Calculations on C12H8CuN6O7 (#15) with r²SCAN+rVV10 yield an incompressibility of 21 GPa. With r2SCAN, we obtain for CrMnNi2 (I4/mmm) an ε2 at 0.5 eV excluding the intraband (Drude) term of 42, an ε2 at 0.75 eV excluding the intraband (Drude) term of 30, an ε2 at 1 eV excluding the intraband (Drude) term of 30, an ε2 at 1.25 eV excluding the intraband (Drude) term of 32, an ε2 at 1.5 eV excluding the intraband (Drude) term of 34 and an ε2 at 2 eV excluding the intraband (Drude) term of 52. With r2SCAN, we obtain for BaSr2Al4O9 (R-3m) a lowest optical phonon frequency at Γ (imaginary shown as negative) of -81.46 cm-1, an average high-frequency dielectric constant of 3.569, an orientationally averaged refractive index in the long-wavelength limit of 1.889 and a birefringence Δn (ne − no) of 0.007. Calculations on CsAg3Cl6 (P1) with HSE06 yield a calculated band-gap energy of 0.11 eV. Calculations on Ga3AlAu4Zr4 (#215) with HSE06 yield a volumetric mass density of 9.384 g/cm^3, a ⟨dNN⟩ of 2.706 Å, a lattice constant a of 6.264 Å, a mean separation ⟨d⟩ between gallium and its 4 closest neighbors of 2.718 Å and a mean separation ⟨d⟩ between aluminum and its 4 closest neighbors of 2.694 Å. Calculations on AgPd2Ti2 (#127) with r²SCAN+D3(BJ)-ATM yield a ΔHf of -0.37 eV/atom. With r2SCAN, we obtain for Sr3Pt4Ga4 (Immm) a plasma energy of 4.42 eV, an rms electron group velocity at EF of 5.84 ×10⁵ m/s, a ρ·λ of 15.4 ×10⁻¹⁶ Ω m², an ωp,min of 4.05 eV, a maximum plasma energy ħω_p of 4.94 eV and a best-axis ρλ of 12.2 ×10⁻¹⁶ Ω m². Calculations on Al2GaSb3 (#156) with optPBE-vdW yield a volume of 30.4 Å³/atom. With r²SCAN+U, we obtain for CrCuBaF7 (#5) a conduction-band effective mass along b of 13 m₀ and an electron effective mass along [001] of 23 m₀. With r²SCAN+rVV10, we obtain for CsRb2Ag2GaSeS3 (P21/c) an incompressibility of 21 GPa. With HSE06, we obtain for antiperovskite InLa3O a lowest optical phonon frequency at Γ (imaginary shown as negative) of 87.69 cm-1. Calculations on Sn at the In position in GaInCu2O4 (#164) (growth conditions giving the lowest defect formation energy) with r²SCAN with HSE06 band edges yield a formation energy ΔEf with the Fermi level at the center of the bandgap of 0.47 eV. Calculations on AlPtBiO6 (#163) with r2SCAN (remark: without LO-TO splitting) yield a top zone-centre optical mode of 639 cm-1. Calculations on KCs2IF8 (#119) with r2SCAN yield a basal-plane hole effective mass of 15 m₀ and a hole mass parallel to the c-axis of 9.6 m₀. With PBEsol, we obtain for AgAu2Sb (#123) a volume of 18.8 Å³/atom. Calculations on Pt9NbTi2 (#123) with r2SCAN yield a volume of 15.3 Å³/atom. Calculations on Al3BNP3 (Cm) (+2% biaxial strain in the (010) plane, other dimensions held) with HSE06 yield a calculated band-gap energy of 0.75 eV. Calculations on AgCuPd (#63) with r2SCAN yield a plasma energy of 6.27 eV, an rms electron group velocity at EF of 8.83 ×10⁵ m/s, a ρ·λ of 11.3 ×10⁻¹⁶ Ω m², an ωp,min of 5.88 eV, a maximum plasma energy ħω_p of 6.88 eV and a best-axis ρλ of 8.48 ×10⁻¹⁶ Ω m². With r²SCAN+SOC, we obtain for Ga3Pt12Co (#123) a spin-only magnetisation of 0.18 T. With r2SCAN, we obtain for Mg12AgIn3 (P4/mmm) a Fermi-level DOS projected onto Ag 4d orbitals (per eV per Ag atom) of 0.031, a Fermi-level DOS projected onto In 5s orbitals (per eV per In atom) of 0.053 and a Fermi-level DOS projected onto In 5p orbitals (per eV per In atom) of 0.63. Calculations on Co3CdO4 (#166) with PBEsol+DMFT yield a calculated band-gap energy of 2.96 eV. With r2SCAN, we obtain for YV2Al20 (Fd-3m) a distance between the nearest vanadium and aluminum atoms of 2.55 Å, a shortest Al–Al bond length of 2.68 Å and a distance between the nearest yttrium and aluminum atoms of 3.12 Å. With r²SCAN+rVV10, we obtain for Au2HgS2 (#12) a volume of 23.9 Å³/atom. With r2SCAN, we obtain for ZnPd8Fe2 (#12) an elastic modulus c46 of 1.3 GPa. With r2SCAN, we obtain for Al2TeO6 (#136) (temperature: 600 K) a lattice thermal conductivity along the a axis of 13 W/m-K, a lattice thermal conductivity along [010] of 13 W/m-K and a c-axis lattice thermal conductivity of 15 W/m-K. With r2SCAN, we obtain for He in an interstitial position in RuLu3C (#123) (remark: in a cell of 20 atoms) an Eb of one added He atom of -1.97 eV and an effective volume of one added helium atom of 5.1 Å³. With PBEsol, we obtain for Ba2ZnV2O8 (P21/c) a volume of 14.9 Å³/atom. When it is measured, the volume is 15.12 Å³/atom (diffraction). Calculations on ZnSnSe2 (#186) with SevenNet-l3i5+D3(BJ) (machine-learned potential) yield an incompressibility of 26 GPa. Calculations on NpLi3N3 (#221) with r2SCAN yield a distance between the nearest lithium and nitrogen atoms of 2.16 Å and a distance between the nearest neptunium and nitrogen atoms of 2.16 Å. Calculations on Y4IrIn (F-43m) with r2SCAN yield an Y root mean square displacement (1D RMSD) at 0 K of 0.042 Å, an Ir root mean square displacement (1D RMSD) at 0 K of 0.035 Å and an In root mean square displacement (1D RMSD) at 0 K of 0.041 Å. Calculations on Al2Pd5Np (#139) with r2SCAN yield a density of states at the Fermi energy including spin-orbit interaction of 0.39 per eV per atom. Calculations on CuErSb2 (#129) with r2SCAN yield a ΔHf of -0.66 eV/atom.